Ni2MnTeO6 [#146]
functional: r2SCAN
net magnetic moment μ: 0.10 μB/atom

Pb2TiGeO6 [#107], temperature: 300, bands: hse06, carriers: holes, doping: 19
functional: strained cells' levels (r2SCAN, without spin-orbit coupling)
valence-band deformation potential: 2.4 eV

hafnium tantalum carbide HfTa2C3 [#164]
functional: PBEsol
K_0: 312 GPa

barium palladium oxide Ba2PdO4 [#139]
functional: r2SCAN
remark: the magnetic order is undecided
net magnetic moment μ: 0.02 μB/atom

potassium thallium sulfide KTlS2 [#122]
functional: HSE06
calculated smallest direct band-gap energy E_g,dir: 1.93 eV
density: 4.15 g/cm^3

MoSTe [P63mc], sheet, 2 layers
functional: SevenNet-l3i5+D3(BJ) (machine-learned potential)
energy of cleavage: 0.59 J m-2

sodium copper oxide NaCu6O8 [#225]
functional: r2SCAN
net magnetic moment μ: 0.20 μB/atom

rubidium platinum sulfide Rb2PtS2 [#71]
functional: PBEsol
lowest Γ-point phonon frequency excluding acoustic modes (imaginary reported as negative): 59.63 cm^-1
direction-averaged lattice contribution to the thermal conductivity at 300 K: 3.244 W/m·K
average κ_L at 300 K (isotopically pure): 3.268 W/m·K

Li-Fe-Co compound Li3Fe13Co4 [#140]
functional: r2SCAN
density: 6.32 g/cm^3
energy relative to competing phases: 328 meV atom⁻¹
cohesive energy: 3.99 eV/atom
density of states at the Fermi level: 0.50 per eV per atom

CsCl-type LiPd [#221]
functional: the RPA on formation and cohesion (on PBEsol's orbitals)
RPA cohesive energy: 2.89 eV/atom
random-phase-approximation (RPA) formation energy: -0.39 eV/atom

KMn4NCl6 [#28]
functional: r2SCAN+U
maximum local magnetic moment: 3.91 μ_B
magnetization: 0.00 T
energy advantage of parallel spin alignment over the best alternative arrangement: -124 meV per magnetic atom

gallium-doped germanium with a dopant concentration of 10^20.25 cm⁻³, grown at 900 °C under a hydrogen partial pressure of 10^0 bar and subsequently annealed at 725 °C
functional: HSE (25% exact exchange in Si, 33% in Ge) defect energies with mass action
remark: in holes, at the solubility limit
log₁₀ of the upper limit on doping in cm⁻³: 20.72

Ta3SI6Br [P3m1]
functional: r2SCAN+rVV10
calculated band gap: 0.73 eV

titanium tantalum telluride TiTa8Te [#129], compare: mixture
functional: RPBE
RPBE equilibrium volume: 20.83 Å3/atom
ΔE_f (RPBE): -0.115 eV/atom

zirconium tungsten silicide ZrWSi [#156]
functional: WC
V/N: 17.9 Å3/atom

ordered CdTe0.25Se0.75 [#215]
functional: PBEsol
density: 5.694 g/cm^3
average nearest-neighbor distance ⟨d_NN⟩: 2.667 Å
lattice parameter along the a axis: 6.192 Å
avg. distance from Te to its 4 NNs: 2.773 Å
avg. distance from Se to its 4 NNs: 2.652 Å

Sr-Tl compound SrTl3 [#225], wavelength: 532, thickness: 10
functional: PBEsol
b*: 1
chroma: 2
fraction of incident solar radiation absorbed by a flat surface: 29 %
T_vis (daylight, 10 nm thick film): 18 %
photon-energy span of the hyperbolic band: 0.00 eV
difference in reflectivity between polarization directions at a wavelength of 532 nm: 0 points

WPo3O9 [#148], scheme: MBD-FI, parts: layers
functional: HSE06+MBD-FI (on r2SCAN+rVV10's structures)
interlayer binding energy (HSE06+MBD-FI): 40.7 meV/Å²

stishovite (SiO2) [P42/mnm], at 4 GPa
functional: B3LYP
calculated band gap: 8.06 eV
experiment: SiO2 (P42/mnm) at ambient pressure: optical gap 8.75 eV (single crystal, 290 K, optical absorption threshold)

zinc oxide ZnO [#216], +2.25% (001) biaxial strain
functional: PET-MAD-S 1.6+D3(BJ) (machine-learned potential)
total energy per atom referenced to zero strain: 3.183 meV atom⁻¹
average of the two in-plane principal stresses (tension taken as positive): 1.804 GPa

(001) surface of silicon after addition of 1 N and 3 H (geometry 791485)
functional: r2SCAN
energy change from the start: -2.90 eV

marcasite-type RuSb2
functional: PBEsol
lowest Γ-point phonon frequency excluding acoustic modes (imaginary reported as negative): 88.60 cm^-1

antifluorite Na2S [Fm-3m]
functional: PBEsol
ν (Hill average): 0.243
polycrystalline P-wave velocity: 5.352 km/s
v_t (polycrystal): 3.118 km/s
elastic Debye temperature θ_D: 362.3 K

In5PAs4 [R3m], (11-20) surface, 8.6 Å film
functional: SevenNet-l3i5 (machine-learned potential)
E_surf: 0.44 J m-2

GaBAs2 [#31]
functional: PBEsol+D3(BJ)
formation energy: -0.03 eV/atom

Ge2Sb2TeSe2S2 [P-3m1]
functional: r2SCAN+rVV10
lowest optical phonon frequency at Γ: -58 cm^-1
highest Γ-point phonon frequency including LO–TO splitting: 261 cm^-1

lithium beryllium zinc phosphide Li2BeZnP2 [#129]
functional: r2SCAN
V/N: 14.5 Å3/atom

rock-salt NiH
functional: r2SCAN
density: 7.96 g/cm^3
cohesive energy: 3.50 eV/atom
density of states at the Fermi level: 0.37 per eV per atom

Lu-Pt compound LuPt2 [#74]
functional: r2SCAN
density: 16.29 g/cm^3
energy relative to competing phases: 164 meV atom⁻¹
cohesive energy: 6.29 eV/atom
density of states at the Fermi level: 0.47 per eV per atom

silver manganese vanadium oxide AgMn6VO12 [#148]
functional: PBE+U
largest local spin magnetic moment μ_spin: 3.950 μ_B

ordered Sn0.75Si0.25O2 [#71], Imm2 ordered phase
functional: PBEsol
lattice parameter along the a axis: 6.157 Å
b lattice parameter: 6.564 Å
length of lattice vector c: 6.552 Å
density: 6.424 g/cm^3
average nearest-neighbor distance ⟨d_NN⟩: 1.906 Å

Ni-Zn-Al compound Ni2ZnAl [#123]
functional: r2SCAN
density: 7.47 g/cm^3
energy relative to competing phases: -1 meV atom⁻¹
cohesive energy: 4.06 eV/atom
density of states at the Fermi level: 0.48 per eV per atom